## CdHgS2 (Pmc21)
PET-OMat-S (machine-learned potential) results
frequency of the lowest Γ-point optical mode (negative values denote imaginary frequencies): 24.81 cm^-1

## Sr3As2S6 (P21/c)
optB86b-vdW results
magnetic moment per atom: 0.00 μ_B/atom

## trigonal TaW$_3$MoN$_5$ (P3m1), point defect Cl$_{\mathrm{N}}$ (site 1 of 5), sublattice concentration 1/20
r²SCAN results
electronic DOS in a window of about ±0.4 eV centered on the Fermi energy: 0.427 states/eV per atom

## trigonal CsScBiH (P3m1)
r²SCAN+D3(BJ)-ATM results
formation energy per atom: -0.53 eV atom⁻¹

## Zr5O2N (C2/c)
phonons alone in r²SCAN, at 300 K results
electron mean free path λ at 300 K (r2SCAN): 2.6 nm

## BaCa2CuF8 (P-1)
r²SCAN+U results
E_above_hull: 89 meV atom⁻¹
volumetric mass density: 4.01 g/cm³

## Ra2US6 (P42/nmc)
r²SCAN+rVV10 results
volume per atom: 27.1 Å³ per atom

## monoclinic C$_{10}$H$_{22}$MgO$_2$ (C2/c)
r²SCAN with spin–orbit coupling results
r2SCAN+SOC band gap: 3.66 eV

## β-tantalum oxynitride (P2$_1$/c), neutral point defect V$_{\mathrm{Ta}}$, Ta-rich chemical potentials
r²SCAN results
unrelaxed defect formation energy: 15.92 eV
change in net magnetisation: 1 μ_B

## cubic BaSrTlTaO$_6$ (F-43m)
BEEF-vdW results
calculated band-gap energy: 2.43 eV

## Sc3RhPtGa3Ge (P-6)
r²SCAN results
(ρλ)_max (worst transport axis): 31.8 ×10⁻¹⁶ Ω m²

## monoclinic GaZr$_3$N$_5$ (P2$_1$/c)
r²SCAN results
formation energy per atom: -1.39 eV atom⁻¹

## λ-praseodymium borate, point defect Cl$_{\mathrm{O}}$, on the 4c site with fractional coordinates (0.1, 0.25, 0.57)
r²SCAN with HSE06 band edges results
emission FWHM at 300 K for hole capture in charge state -1: 1.01 eV

## Mg6NiPt5 (Cmmm)
r²SCAN results
closest Mg–Pt contact distance: 2.67 Å
closest Mg–Ni contact distance: 2.70 Å

## monoclinic HfSbSe$_4$ (C2/m)
r²SCAN+rVV10 results
reflectance at 450 nm: 29 %
reflectance at 550 nm: 34 %
reflectance at 633 nm: 34 %
reflectance at 650 nm: 33 %

## tetragonal Ba$_2$Pd$_4$ZnSb$_3$ (P-4m2)
r²SCAN results
(ρλ)_max (worst transport axis): 38.8 ×10⁻¹⁶ Ω m²

## monoclinic trichlorobiphenyl (C$_{12}$H$_7$Cl$_3$) (Cc)
r²SCAN+rVV10 results
energy spacing of the two uppermost valence bands: 0.00 eV

## orthorhombic C$_4$H$_{11}$NO$_4$ (Pca2$_1$)
r²SCAN+rVV10 results
hole mass parallel to the c-axis: 4.9 m₀
hole effective mass along [100]: 6.9 m₀
b-axis hole effective mass: 14 m₀

## tetragonal Hf$_2$Ni$_9$Sn (P4/mmm)
r²SCAN results
bandwidth of hyperbolic dispersion: 0.00 eV
mean imaginary dielectric constant ε₂ due to interband transitions at wavelengths of 800 to 2500 nm: 38

## orthorhombic CaNi$_4$Ge (Cmmm)
r²SCAN results
unscreened free-carrier plasma energy ħω_p: 3.75 eV
minimum unscreened ħω_p over polarizations: 3.22 eV
lowest plasmon energy ħω_pl: 14.41 eV
Q$_{LSP}$ (−ε′/ε″) at 633 nm: 0.46
solar absorptance of an opaque sample: 35 %
luminous transmittance T$_{lum}$ for a 10 nm thin film: 28 %

## tetragonal Sr$_3$LaMg$_4$ (P4/mmm)
r²SCAN results
volume per atom: 35.5 Å³ per atom

## monoclinic RbTlMoO$_4$ (P2$_1$/m)
r²SCAN results
electric field gradient V$_{zz}$ at Rb: -7.04 ×10²¹ V/m²
(V$_{xx}$ − V$_{yy}$)/V$_{zz}$ at the Rb site: 0.04
magnitude of the Rb quadrupole coupling constant: 22.7 MHz
highest Rb NQR frequency: 11.4 MHz
electric field gradient V$_{zz}$ at Tl: 6.18 ×10²¹ V/m²
(V$_{xx}$ − V$_{yy}$)/V$_{zz}$ at the Tl site: 0.88

## Hg2SnSe4 (I-4)
r²SCAN+rVV10 results
phonon contribution to the Helmholtz free energy (T = 50 K): 20 meV atom⁻¹
phonon contribution to the Helmholtz free energy (T = 100 K): 12 meV atom⁻¹
phonon contribution to the Helmholtz free energy (T = 200 K): -19 meV atom⁻¹
phonon contribution to the Helmholtz free energy (T = 298 K): -60 meV atom⁻¹
phonon contribution to the Helmholtz free energy (T = 600 K): -232 meV atom⁻¹
phonon contribution to the Helmholtz free energy (T = 1000 K): -519 meV atom⁻¹

## rhombohedral Cd$_3$MgS$_2$Te$_2$ (R3m)
PBEsol results
frequency of the lowest Γ-point optical mode (negative values denote imaginary frequencies): 23.32 cm^-1
lattice thermal conductivity perpendicular to the c axis at 300 K: 3.572 W/m-K

## tetragonal Cs$_2$YbCl$_4$ (I4/mmm), free holes
r²SCAN with spin–orbit coupling results
remark: The undoped crystal's own electrons and holes change the coefficient by 10 μV/K or more up to 10¹⁹ per cm³ at 300 K, up to 10²¹ at 600 K and up to 10²¹ at 900 K, and the second set's often at heavier doping and lower temperature too. Those values, of which some even have their sign reversed, hang on the gap, and on giving electrons and holes the same relaxation time. r2SCAN usually makes a gap too narrow; The holes are so heavy that they may hop rather than move in bands, which the calculation assumes
thermoelectric power at 900 K and a carrier density of 1e+18 cm⁻³: -194 uV/K
thermoelectric power at 900 K and a carrier density of 1e+19 cm⁻³: -197 uV/K
thermoelectric power at 900 K and a carrier density of 1e+20 cm⁻³: -223 uV/K
thermoelectric power at 900 K and a carrier density of 1e+21 cm⁻³: -188 uV/K

## monoclinic Tl$_2$PdF$_4$ (C2/m)
r²SCAN results
volume per atom: 19.0 Å³ per atom

## Ga8BiAs7 (F-43m), (110) surface, ending in Ga4BiAs3 over Ga, from the bulk band edges
HSE06 results
surface IP: 4.87 eV

## non-crystalline TiZnTaAlO$_x$ (Ti:Zn:Ta:Al = 68:18:8:6)
r²SCAN with HSE06's shift results
remark: a learned potential made the glass
calculated Tauc optical gap: 4.109 eV
optical constant n at 633 nm: 2.302

## triclinic C$_{10}$H$_{12}$Br$_2$CuN$_4$O$_2$ (P-1)
r²SCAN+rVV10 results
constant-volume specific heat capacity at 298 K: 0.721 J/g·K

## rhombohedral Na$_3$Sn$_2$ClF$_6$ (R-3c)
rVV10 results
lattice parameter a: 5.726 Å
c: 43.372 Å
experiment: a = 5.741, c = 43.503 Å (296 K, X-ray diffraction)

## monoclinic Rb$_3$BP$_2$ (C2/c)
r²SCAN+rVV10 results
mean Rb on-site force constant: 29 N/m
mean B on-site force constant: 294 N/m
mean P on-site force constant: 164 N/m

## Sc2Ni3Si (P63/mmc), (10-10) surface, 12.8 Å film
HSE06 results
electronic DOS in a window of about ±0.2 eV centered on the Fermi energy: 0.468 states/eV per atom